Simulation summary

- Hg0.257Zn0.743Te in F-43m, random alloy: HSE06 hybrid DFT computed VBM–CBM gap 1.58 eV
- BaSrS6 in Pc, 2 + 2 superlattice: MGGAC (remark: doubtful: the cells may differ in a second way, such as a distortion that only some of them made, so their differences needn't come from the stated change) computed VBM–CBM gap 1.96 eV
- K2Li(SCN)3 in Pna21: r2SCAN meta-GGA computed VBM–CBM gap 4.89 eV
- PbHfO$_3$ in No. 160: r²SCAN+rVV10 computed VBM–CBM gap 3.41 eV [lab value: PbHfO3 (perovskite, Pbam): band gap = 3.4 eV (optical measurement)]
- K$_2$BaTa$_2$O$_7$ in No. 139, at 8 GPa: TPSSh computed VBM–CBM gap 3.06 eV
- C$_2$H$_4$N$_2$NiSe$_4$ in No. 14: HSE06 hybrid DFT computed VBM–CBM gap 2.63 eV
- In$_2$AlVO$_6$ in No. 146: HSE06 hybrid DFT computed VBM–CBM gap 2.50 eV
- NaBeSb in No. 194: HSE06 hybrid DFT computed VBM–CBM gap 1.45 eV
- C$_6$H$_{14}$N$_4$O$_6$Zn in No. 2: HSE06 hybrid DFT computed VBM–CBM gap 6.57 eV
- K$_2$NaZnF$_6$ in No. 225: HSE06 hybrid DFT computed VBM–CBM gap 0.68 eV
- MnAlW$_2$O$_8$ in No. 7: HSE06 hybrid DFT computed VBM–CBM gap 1.46 eV
- RuPt$_2$AgCu$_4$ in No. 166, +1.5% biaxial strain in the (11-20) plane: PBEsol+DMFT computed VBM–CBM gap 0.00 eV
- Sc$_4$ZrAg$_5$ in No. 123: r2SCAN meta-GGA computed VBM–CBM gap 0.00 eV
- Rb$_2$Pr$_2$PaSe$_6$ in No. 12: HSE06 hybrid DFT (remark: 4f levels left out) computed VBM–CBM gap 2.03 eV
- C$_9$H$_7$N$_7$ in No. 7: HSE06 hybrid DFT computed VBM–CBM gap 4.29 eV
- CdZn$_4$Te$_4$S in No. 44: r²SCAN+rVV10 computed VBM–CBM gap 1.54 eV
- Cs4SiGeS6 in Cm: HSE06 hybrid DFT computed VBM–CBM gap 3.66 eV
- Ge$_3$SiC$_4$ in No. 187, +1% uniaxial strain along [11-20]: GW (G0W0@r²SCAN) computed VBM–CBM gap 2.13 eV
- Zn$_2$Si$_2$PSb$_3$ in No. 5: HSE06 hybrid DFT computed VBM–CBM gap 1.31 eV
- Ba$_2$PdHg$_3$Ga$_4$ in No. 115, on the lattice of Ba2PdAu3Ga4: WC computed VBM–CBM gap 0.00 eV
- In$_3$PAs$_2$ in No. 6, Pm order with 50% unlike pairs: HISS (remark: doubtful: the k-mesh, or the interpolation on it, may be too coarse) computed VBM–CBM gap 1.01 eV [lab value: In3PAs2 (alloy, F-43m): band gap = 0.7 eV (0 K, transmission edge and photoluminescence)]
- Ag$_2$S$_2$O$_7$ in No. 2: r2SCAN meta-GGA computed VBM–CBM gap 2.99 eV
- KNa$_3$Au$_2$Bi$_2$ in No. 6: HSE06 hybrid DFT computed VBM–CBM gap 0.71 eV
- BaSn(BO$_3$)$_2$ in No. 148: r2SCAN meta-GGA computed VBM–CBM gap 4.57 eV